With vdW-DF2, we obtain for LuSbO4 in I4_1/a, No. 88 an atomic volume of 13.2 Å³/atom. Calculations on Ti2Cu2O5 in C2/c, No. 15 with r²SCAN yield an atomic volume of 11.5 Å³/atom. Calculations on Al3P2As in C222, No. 21 with r²SCAN yield an atomic volume of 21.2 Å³/atom. Calculations on BiNaGeO4 in Pnma, No. 62 with r²SCAN yield an atomic volume of 14.6 Å³/atom. With r2SCAN+rVV10, we obtain for C12H16MoO6S4 in P-1, No. 2 an atomic volume of 10.2 Å³/atom. Calculations on AuTa in Cmme, No. 67 with PBEsol yield an atomic volume of 17.2 Å³/atom. Calculations on La4Sb2PSe in P2/m, No. 10 with r2SCAN+rVV10 yield an atomic volume of 31.2 Å³/atom. With r²SCAN, we obtain for Ca2CoO3 in Immm an atomic volume of 12.3 Å³/atom. As measured, Ca2CoO3 (Cm) has a volume of 19.71 Å³/atom (diffraction).